* C8H18Cl2Cu2S2 (P21/c): hybrid DFT (HSE06) calculated Eg (direct) 4.77 eV, calculated SOC-corrected band gap 4.72 eV
* L12 CrPt3 (Pm-3m): LAK Cr spin moment 3.25 μB, Pt spin moment 0.24 μB; vs measured: ordered moment = 2.88 μB (for Cr, polarized neutron diffraction), ordered moment = 0.27 μB (Cu3Au type, for Pt, ordered state)
* Fr4ZnSb2 (R-3m): r2SCAN+rVV10 E_hull 0.0 meV per atom, density ρ 5.33 g cm⁻³, E_form (SOC) -0.535 eV per atom
* RbInS2 (C2/c): vdW-DF3-opt2 average volume per atom 29.4 A^3/atom; vs measured: volume = 29.33 Å³/atom (diffraction)
* alpha′-CoFe, (110) in-plane biaxial strain of +1.2%: DFT (r2SCAN) (remark: without LO-TO splitting) top zone-centre optical mode 280 cm^-1
* β-Ga2O3 (C2/m), nitrogen–lithium complex (N_O–Li_i): hybrid DFT (HSE06) Eb for N_O^• + Li_i^• -> (N_O-Li_i)^•• (> 0 is attractive) -0.18 eV, Eb for N_O^× + Li_i^• -> (N_O-Li_i)^• (> 0 is attractive) 0.02 eV, Eb for N_O′ + Li_i^• -> (N_O-Li_i)^× (> 0 is attractive) 0.56 eV
* Nb6C5 (11-1) deposited on cesium azide (101): r2SCAN+rVV10 with HSE06 band edges (remark: this method failed a lab check: a barrier's change between two metals on one substrate) electron injection barrier 1.09 eV, hole injection barrier 4.31 eV
* Sc2CuAgSn2S6 (Cm), +1% uniaxial strain along [100]: DFT (PBEsol) (remark: doubtful) average high-frequency dielectric constant 12.20, mean long-wavelength refractive index 3.492
* SrRhZn3 (C2/m): DFT (r2SCAN) hyperbolic bandwidth 0.00 eV, mean interband ε″ (800–2500 nm) 34
* NiPd9In2 (P4/mmm): DFT (r2SCAN) d(log moment)/d(log volume) 1.07, modulus of hydrostatic compression 167 GPa
* YPd2Sn (Fm-3m): hybrid DFT (HSE06) mean density of states in a window of roughly ±0.2 eV centred on EF 0.398 states/eV per atom, mean Fermi velocity ⟨vF⟩ 6.505 10⁵ m/s
* Hf3Se (Cmcm): DFT (r2SCAN) real dielectric function ε1(633 nm) 4.2, imaginary part of the dielectric function at 633 nm 27